formula  space group  system  method  remark  result  lab value
Ti3MnCo2 intermetallic  No. 123  -  DFT-r2SCAN  -  magnetic moment at the Mn site 0.14 μB; magnetic moment at the Co site 1.25 μB  -
SrAl2Ge2 (strontium aluminum germanide)  No. 164  conduction electrons  r2SCAN with spin–orbit coupling  The undoped crystal's own electrons and holes change the coefficient by 10 μV/K or more up to 10²⁰ per cm³ at 300 K, up to 10²⁰ at 600 K and up to 10²⁰ at 900 K, and the second set's often at heavier doping and lower temperature too. Those values hang on the overlap, and on giving electrons and holes the same relaxation time. r2SCAN can close a real gap. HSE06 gives these bands no gap  Seebeck coefficient at 900 K and a carrier concentration of 1e+18 cm⁻³ -78 μV K⁻¹; Seebeck coefficient at 900 K and a carrier concentration of 1e+19 cm⁻³ -81 μV K⁻¹; Seebeck coefficient at 900 K and a carrier concentration of 1e+20 cm⁻³ -102 μV K⁻¹; Seebeck coefficient at 900 K and a carrier concentration of 1e+21 cm⁻³ -84 μV K⁻¹  -
GdNiGe2 (gadolinium nickel germanide)  No. 63  -  DFT-r2SCAN  metallic, and in good metals electrons carry most of the heat  Wiedemann–Franz estimate of the electron thermal conductivity in PBEsol at 300 K 26 W m-1 K-1; bulk-to-shear modulus ratio 2.19; longitudinal wave velocity 4.55 km/s; transverse sound velocity 2.42 km/s; average speed of sound 2.71 km/s; θD 309 K; κL,min 0.77 W m-1 K-1  -
Ca2Pt3CuSn4  P-4m2  -  DFT-r2SCAN  -  occupation n_5p per Sn atom 3.0; occupied Sn 5p band center relative to the Fermi level -3.32 eV  -
Sc4Ge2Sb  No. 122  -  DFT-r2SCAN  -  rigidity modulus 45.8 GPa; modulus of elasticity 116 GPa; Poisson's ratio σ 0.26; ρ_calc 4.99 g/cc; bulk modulus of elasticity 82.0 GPa; universal elastic anisotropy (AU) 0.17  -
BaLaZn2Ge2 (barium lanthanum zinc germanide)  No. 164  -  vdW-DF  -  mean atomic volume 27.2 Å³/atom  -
HoCoGe2  Cmcm  -  DFT-r2SCAN  -  reflectance at a wavelength of 450 nm 41 %; reflectance at a wavelength of 550 nm 38 %; reflectance at a wavelength of 633 nm 42 %; reflectance at a wavelength of 650 nm 44 %  -
Zr6Zn6N  Fd-3m  -  DFT-r2SCAN  -  log-log slope of magnetic moment versus volume 5.28; bulk modulus of elasticity 122 GPa  -
ScHfAu6  C2/m  -  DFT-r2SCAN  -  real part of the relative permittivity at 633 nm -3.1; ε″(633 nm) 11  -
L12-ordered AgCu3  -  -  PET-OMAD-S (machine-learned potential)  -  ΔEf 0.08 eV/atom  -
Ge5SSe3Te  No. 160  +1% biaxial (0001) strain at constant perpendicular cell length  PET-OMAD-S (machine-learned potential)  -  min. optical phonon freq. at Γ (imag. as negative) 40.23 1/cm  -
BaSr2MgTe4  P-1  -  DFT-PBEsol  -  mean atomic volume 35.0 Å³/atom  -
TlCuTiTe3  P21/m  (010) surface, 7.8 Å film  DFT-r2SCAN  -  calculated smallest direct gap 0.842 eV  -
Bi2CuScS5 (bismuth copper scandium sulfide)  No. 36  -  HSE06 with spin–orbit coupling  -  900 K intrinsic carrier concentration 4.7e+16 cm⁻³  -
C12H12Cl2CuN4O10  P-1  -  r2SCAN+rVV10  -  elastic stiffness constant C24 -10.6 GPa; elastic stiffness constant C25 2.6 GPa; elastic stiffness constant C26 -2.4 GPa; elastic stiffness constant C34 -9.3 GPa; elastic stiffness constant C35 -4.3 GPa; elastic stiffness constant C36 3.8 GPa  -
BaPdCl6 (barium palladium chloride)  No. 166  -  PET-OMat-S+D3(BJ) (machine-learned potential)  without LO-TO splitting  highest phonon wavenumber at q = 0 (without LO–TO splitting) 310 1/cm  -
CsHoCdTe3 (cesium holmium cadmium telluride)  No. 63  Ho-on-Cd antisite defect, in the growth limit that most favours this defect  r2SCAN+rVV10 with HSE06 band edges  further charges may be stable  formation energy with the Fermi level at midgap 1.19 eV  -
Zn2AlNO2  No. 36  -  MACE-MPA-0 (machine-learned potential)  -  K0 138 GPa  -
NdCrO3 (neodymium chromite)  No. 62  -  r2SCAN+U  -  electron band mass 1.10 mₑ  -
K3Cd2Cl2F5  No. 139  -  r2SCAN with spin–orbit coupling  -  r2SCAN-calculated gap including spin-orbit effects 4.24 eV  -
Sr2(CN2)Cl2  No. 12  N-on-Cl antisite defect, in the growth limit that most favours this defect  r2SCAN with HSE06 band edges  further charges may be stable  formation energy with the Fermi level at midgap 3.31 eV  -
CaSc2S4 (calcium scandium sulfide)  No. 62  Ca vacancy  DFT-HSE06  -  (0/2−) level relative to the valence band maximum 0.53 eV; (0/2−) level's depth below the conduction band minimum 1.74 eV  -
Y3Zn2Ga7 intermetallic  No. 65  -  DFT-r2SCAN  -  imaginary part of the dielectric constant due to interband transitions at 0.5 eV 82; imaginary part of the dielectric constant due to interband transitions at 0.75 eV 47; imaginary part of the dielectric constant due to interband transitions at 1 eV 29; imaginary part of the dielectric constant due to interband transitions at 1.25 eV 23; imaginary part of the dielectric constant due to interband transitions at 1.5 eV 26; imaginary part of the dielectric constant due to interband transitions at 2 eV 26  -
Ba2SrAg3O6 (barium strontium silver oxide)  No. 123  -  DFT-r2SCAN  -  occupation n_4d per Ag atom 9.3; occupied Ag 4d band center relative to the Fermi level -3.79 eV; occupation n_5p per Ba atom 5.9; occupied Ba 5p band center relative to the Fermi level -11.41 eV; occupation n_2p per O atom 5.2; occupied O 2p band center relative to the Fermi level -2.14 eV  -
MgAl4Te7 (magnesium aluminum telluride)  No. 5  -  HSEsol  -  calculated bandgap energy 2.32 eV  -
Zr5C4N  No. 71  -  DFT-r2SCAN  -  real part of the relative permittivity at 633 nm 6.9; ε″(633 nm) 12  -
CuNbO3 (copper niobium oxide)  No. 12  -  GLLB-SC  -  calculated bandgap energy 2.98 eV  band gap = 2.0 eV
Hf2Mo3Si (hafnium molybdenum silicide)  No. 194  -  DFT-r2SCAN  -  magnitude of CQ(Mo) 3.09 MHz; highest NQR transition frequency for Mo 0.830 MHz; EFG tensor eigenvalue Vzz for Si -3.51 ×10²¹ V/m²; EFG asymmetry (Si) 0.00  -
La6WO12 (lanthanum tungsten oxide)  No. 148  (21-34) surface plane, terminated by 2 O, with La6WO8 beneath  DFT-r2SCAN  -  surface energy σ 0.94 J m-2  -
SrPd2GaAl intermetallic  No. 119  -  TM  -  ΔEf -0.59 eV/atom  -
La2NiIr4Ge3  P-4m2  -  DFT-r2SCAN  -  mean atomic volume 18.3 Å³/atom  -
TiWN (titanium tungsten nitride)  No. 129  -  DFT-HSE06  -  ΔEf -1.04 eV/atom  -